Compound; Space group; Case; Method; Remark; Result; observed
MnPd4; I4/m, no. 87; -; DFT (r2SCAN); -; "principal component of the electric field gradient at the manganese site -0.15 ×10²¹ V/m²; EFG asymmetry parameter η at the Mn site 0.00; absolute value of eQV_zz/h at the manganese nucleus 1.21 MHz; highest nuclear quadrupole resonance frequency of manganese 0.362 MHz; principal component of the electric field gradient at the palladium site 1.86 ×10²¹ V/m²; EFG asymmetry parameter η at the Pd site 0.12"; -
film of Au(110) on Y2Ti2O7(110); -; -; r²SCAN+rVV10; this method failed a lab check: work of separation; ideal work of separation 0.686 J/m^2; -
TaB; Cmcm, no. 63; -; DFT (r2SCAN); -; "S11 at 0 K 2.23 1/TPa; S22 at 0 K 1.91 1/TPa; S33 at 0 K 2.04 1/TPa; S12 at 0 K -0.44 1/TPa; S13 at 0 K -0.62 1/TPa; S23 at 0 K -0.33 1/TPa"; -
BaNi2SbAs; I4mm, no. 107; -; DFT (r2SCAN); -; calculated bandgap energy 0.0 eV; -
CaSnV2O8; C2/m, no. 12; -; DFT (r2SCAN); -; "1D u_rms(Ca) at 298 K 0.111 Å; 1D u_rms(Sn) at 298 K 0.076 Å; 1D u_rms(V) at 298 K 0.079 Å; 1D u_rms(O) at 298 K 0.105 Å"; -
rhombohedral InSe; -; -; r²SCAN+rVV10; -; E_form -0.7 eV/atom; formation enthalpy = -118 kJ/mol, or -0.611 eV per atom (at 298 K)
Cu2MgMn3O8; P4332, no. 212; -; PBEsol+U; without LO-TO splitting; ω_max(Γ) 634 cm-1; -
Mn3PdPt4; Cmmm; -; DFT (r2SCAN); -; Fermi-level density of states g(E_F) in the presence of SOC 0.48 per eV per atom; -
Rb2TeSe4; C2/m; electrons; HSE06 + spin-orbit coupling; -; "S (600 K, doping 1e+18 cm⁻³) -625 μV/K; S (600 K, doping 1e+19 cm⁻³) -428 μV/K; S (600 K, doping 1e+20 cm⁻³) -236 μV/K; S (600 K, doping 1e+21 cm⁻³) -93 μV/K"; -
BaInReO6; P-31c; -; r²SCANh; -; magnetization M 0.0 μ_B/atom; -
HfZrS6; Pm; at 600 K; r²SCAN+rVV10; -; "Λ_median of heat-carrying phonons 35 nm; median group speed of heat-conducting phonon modes 2.6 km/s; median lifetime of heat-carrying phonons 12 ps"; -
amorphous Ge34Te42Se24; -; -; r²SCAN+rVV10; "a learned potential made the glass; this method failed its lab check; its conductivities tend to be low"; "κ_AF at 100 K 0.125 W/m·K; κ_AF at 150 K 0.131 W/m·K; κ_AF at 200 K 0.133 W/m·K; κ_AF at 250 K 0.134 W/m·K; κ_AF at 400 K 0.135 W/m·K; κ_AF at 500 K 0.136 W/m·K"; -
Zr4TiIn3; I4/mmm, no. 139; -; DFT (r2SCAN); -; magnetization M 0.0 μ_B/atom; -
NaCrPu2N4; Cmcm, no. 63; -; DFT (r2SCAN); -; "ρλ product along the least favorable axis 118 ×10⁻¹⁶ Ω m²; spin polarization of the current 100 %"; -
HgAl2; Fm-3m, no. 225; -; DFT (PBEsol); -; electronic DOS in a window of about ±0.4 eV centered on the Fermi energy 0.259 states/eV per atom; -
Rb2ZnCl4; I4/mmm, no. 139; -; HSE06+BSE; -; "exciton binding energy (lowest direct state) 0.862 eV; energy of the first bright exciton 4.290 eV; refractive index at 589 nm including excitonic effects 1.849"; -
Pnma Sb2Se3(100) on I-42d AgInS2(110); -; -; r²SCAN+rVV10 with HSE06 band edges; -; "VBO (film relative to the substrate) 0.14 eV; CBO (film relative to the substrate) 0.02 eV"; -
Cd2GeSiAs4; I-4, no. 82; -; r²SCAN+rVV10; -; bulk modulus B_0 67 GPa; -
KCuTe; P-6m2, no. 187; -; r²SCAN + spin-orbit coupling; -; "spin splitting of the valence band 0.00 meV; CB spin splitting 0.00 meV"; -
BaAu2SnSe3S; P1, no. 1; -; r²SCAN+rVV10 shifted to the HSE06 gap; -; "real part of the refractive index at 589 nm with the electric field 52° off the b axis 2.85; refractive index at 38° from [001] at a wavelength of 589 nm 3.16; refractive index at 589 nm nearly normal to the bc plane 3.25"; -
Ba2BiO4; P1, no. 1; (10-1) surface, outermost layer a half layer of BiO2, subsurface Ba; DFT (r2SCAN); -; vacuum work function 3.1 eV; -
Sc4SbS3; Pmm2, no. 25; -; DFT (PBEsol); -; lowest zone-centre optic mode frequency (negative when imaginary) 107.6 cm-1; -
Rb6Au3O; R-3, no. 148; -; DFT (r2SCAN); -; "number of electrons in occupied 4p states per Rb atom 6.0; normalized first moment of the occupied Rb 4p projected density of states about E_F -12.88 eV; number of electrons in occupied 5d states per Au atom 9.9; normalized first moment of the occupied Au 5d projected density of states about E_F -4.17 eV; number of electrons in occupied 2p states per O atom 5.3; normalized first moment of the occupied O 2p projected density of states about E_F -1.76 eV"; -
TaFe4Zn; F-43m, no. 216; -; MACE-MPA-0 (machine-learned potential); -; mean atomic volume 13 Å³ per atom; -
β-GeS2; P21/c; -; r²SCAN+rVV10; -; NN Ge–S separation 2.21 Å; -
Dy3AlC; Pm-3m; -; DFT (r2SCAN); -; "mean Bader effective charge Q_B of Dy 1.44 e; mean Bader effective charge Q_B of Al -2.11 e; mean Bader effective charge Q_B of C -2.22 e"; -
Ta2NbS6; C2/m, no. 12; -; r²SCAN+rVV10; -; "C11 56.7 GPa; C12 17.8 GPa; C13 50.6 GPa; C22 172 GPa; C23 24.0 GPa; C33 81.4 GPa"; -
YMgZnAlSe5; P3m1, no. 156; -; optB86b-vdW; -; mean atomic volume 25 Å³ per atom; -
Ga2SbSe4; I4/m, no. 87; -; DFT (PBEsol); -; mean atomic volume 25 Å³ per atom; -
Co2PS3; P21, no. 4; -; DFT (r2SCAN); -; E_form -0.5 eV/atom; -
CaFeC; P4/nmm, no. 129; -; r²SCAN+rVV10; -; "C11 162 GPa; C12 46.0 GPa; C13 23.3 GPa; C33 94.6 GPa; C44 19.7 GPa; C66 91.1 GPa"; -
ZrFeIr; Imma, no. 74; -; DFT (r2SCAN); -; Fe-projected spin moment magnitude from a calculation with spin-orbit coupling 2.79 μ_B; -